How well do first-principles methods describe rankinite (Ca3Si2O7)?

### Heat capacity at 300 K
| source | value | notes |
|---|---|---|
| r2SCAN, quasi-harmonic to first order, at constant pressure, with the electrons' part, if any | 214.8 J/(K mol Ca3Si2O7) | calculated |
| measured | 51.24 cal/(mol K) | heat capacity, 298 K |
| measured | 51.066 cal/(mol K) | heat capacity, rankinite, 298 K |

### Density
| source | value | notes |
|---|---|---|
| r2SCAN+rVV10 | 3.02 g/cm³ | calculated |
| r2SCAN | 2.98 g/cm³ | calculated |
| measured | 3 g/cm³ | rankinite, calculated from X-ray cell |
| measured | 2.96 g/cm³ | rankinite |

### Formation energy
| source | value | notes |
|---|---|---|
| r2SCAN | -3.302 eV/atom | calculated |
| r2SCAN+rVV10 | -3.347 eV/atom | calculated |
| measured | -3950 kJ/mol, or -3.41 eV/atom | formation enthalpy, 298 K, thermochemical tables |

### Volume
| source | value | notes |
|---|---|---|
| r2SCAN | 13.38 Å³/atom | calculated |
| r2SCAN+rVV10 | 13.23 Å³/atom | calculated |
| measured | 13.51 Å³/atom | diffraction |
| measured | 13.35 Å³/atom | diffraction |